Simulation summary

## MnInO(AsO4) (C2/c)
hybrid DFT (HSE06) results
calculated Eg^dir: 2.34 eV

## Sr4AlRuO8 (Cmmm)
DFT (r2SCAN) results
calculated Eg^dir: 1.45 eV

## BaCuAs (P-6m2)
r2SCAN+rVV10 results
calculated Eg^dir: 0.92 eV

## Tl3Mn2PaTe6 (C2/m)
hybrid DFT (HSE06) results
calculated Eg^dir: 1.40 eV
bandgap calculated with spin–orbit coupling (SOC): 1.06 eV

## In2BrCl (Amm2)
hybrid DFT (HSE06) results
calculated Eg^dir: 1.69 eV
bandgap calculated with spin–orbit coupling (SOC): 1.23 eV

## K4OSe (P2_1/c)
hybrid DFT (HSE06) results
calculated Eg^dir: 2.42 eV
bandgap calculated with spin–orbit coupling (SOC): 2.42 eV

## GaNbO4 (C2/m)
hybrid DFT (HSE06) results
calculated Eg^dir: 5.41 eV
bandgap calculated with spin–orbit coupling (SOC): 5.12 eV

## HoTaO4 (C2/c)
hybrid DFT (HSE06) results
remark: 4f levels left out
calculated Eg^dir: 5.91 eV
bandgap calculated with spin–orbit coupling (SOC): 5.71 eV
calculated minimum direct band gap with spin-orbit coupling: 5.87 eV

## La3BiO3 (C2/m)
hybrid DFT (HSE06) results
calculated Eg^dir: 1.27 eV
bandgap calculated with spin–orbit coupling (SOC): 0.89 eV
calculated minimum direct band gap with spin-orbit coupling: 1.14 eV

## Sc4O4Se3 (Amm2)
hybrid DFT (HSE06) results
calculated Eg^dir: 1.37 eV
bandgap calculated with spin–orbit coupling (SOC): 1.34 eV

## MgCdZn2Se4 (I-4)
hybrid DFT (HSE06) results
calculated Eg^dir: 2.42 eV

## C12H7F4I2NO (P-1)
hybrid DFT (HSE06) results
calculated Eg^dir: 4.07 eV
bandgap calculated with spin–orbit coupling (SOC): 3.91 eV
calculated minimum direct band gap with spin-orbit coupling: 4.02 eV

## HfZrO4 (P4/nbm)
GW (G₀W₀@r2SCAN) results
calculated Eg^dir: 5.96 eV
QP renormalization factor Z_VBM: 0.78
renormalisation factor Z at the conduction-band minimum: 0.82
bandgap calculated with spin–orbit coupling (SOC): 5.87 eV
calculated minimum direct band gap with spin-orbit coupling: 5.94 eV

## K2NaPaSe4 (P2/m)
hybrid DFT (HSE06) results
calculated Eg^dir: 2.49 eV
bandgap calculated with spin–orbit coupling (SOC): 2.10 eV
calculated minimum direct band gap with spin-orbit coupling: 2.27 eV

## KAg2AsO4 (I-42m)
hybrid DFT (HSE06) results
calculated Eg^dir: 2.77 eV
bandgap calculated with spin–orbit coupling (SOC): 1.78 eV

## Ge2Si17 (R3)
hybrid DFT (HSE06) results
calculated Eg^dir: 1.41 eV
bandgap calculated with spin–orbit coupling (SOC): 1.09 eV
crystallographic density Dx: 2.67 g/cm3
formation energy ΔEcp relative to the most competing phases: 5 meV/atom

## Cs2Rb3AgCl6 (C2/m)
hybrid DFT (HSE06) results
calculated Eg^dir: 4.73 eV
bandgap calculated with spin–orbit coupling (SOC): 4.66 eV

## AlMoO(PO4)2 (P4/ncc)
hybrid DFT (HSE06) results
calculated Eg^dir: 3.49 eV

## Cs3RbPb5Po(CO3)4F4 (R3m)
hybrid DFT (HSE06) results
calculated Eg^dir: 2.79 eV

## Rb2HgTe2 (Ibam)
hybrid DFT (HSE06) results
calculated Eg^dir: 2.19 eV
bandgap calculated with spin–orbit coupling (SOC): 1.82 eV
calculated minimum direct band gap with spin-orbit coupling: 1.94 eV

## ZnIn2SnN4 (Pmn21)
hybrid DFT (HSE06) results
calculated Eg^dir: 1.01 eV
bandgap calculated with spin–orbit coupling (SOC): 1.01 eV

## CuInSeS (I2_12_12_1)
hybrid DFT (HSE06) results
calculated Eg^dir: 0.98 eV
bandgap calculated with spin–orbit coupling (SOC): 0.94 eV
experiment: CuInSeS (I-42d): band gap 1.25 eV (powder, diffuse reflectance); CuInSeS (alloy, I-42d): band gap 1.2 eV

## K2C2 (I41/acd)
hybrid DFT (HSE06) results
calculated Eg^dir: 4.54 eV
bandgap calculated with spin–orbit coupling (SOC): 4.52 eV

## Bi2Ge2Se5 (P-3m1)
hybrid DFT (HSE06) results
calculated Eg^dir: 0.79 eV

## Ti6In2O (Fm-3m)
DFT (r2SCAN) results
calculated Eg^dir: 0.19 eV

## Pt2SnO6 (C2/m)
hybrid DFT (HSE06) results
calculated Eg^dir: 3.51 eV
bandgap calculated with spin–orbit coupling (SOC): 3.29 eV
calculated minimum direct band gap with spin-orbit coupling: 3.52 eV

## Cs2CoSe2 (Ibam)
hybrid DFT (HSE06) results
calculated Eg^dir: 3.27 eV

## Cs2NiFe(CN)6 (Fm-3m)
hybrid DFT (HSE06) results
calculated Eg^dir: 5.40 eV
bandgap calculated with spin–orbit coupling (SOC): 5.36 eV

## Na3Tb2YTe6 (C2/m)
hybrid DFT (HSE06) results
remark: 4f levels left out
calculated Eg^dir: 2.43 eV
bandgap calculated with spin–orbit coupling (SOC): 1.48 eV
calculated minimum direct band gap with spin-orbit coupling: 2.30 eV

## cubic BaSnO3
hybrid DFT (HSE06) results
calculated Eg^dir: 3.03 eV
experiment: smallest direct gap 3.57 eV (cubic perovskite, single crystal, 300 K, STEM-EELS)

## Gd2Si2O7 (P21/c)
hybrid DFT (HSE06) results
calculated Eg^dir: 6.43 eV

## Ba3GaS4Cl (Pnma)
r2SCAN+rVV10 results
calculated Eg^dir: 3.58 eV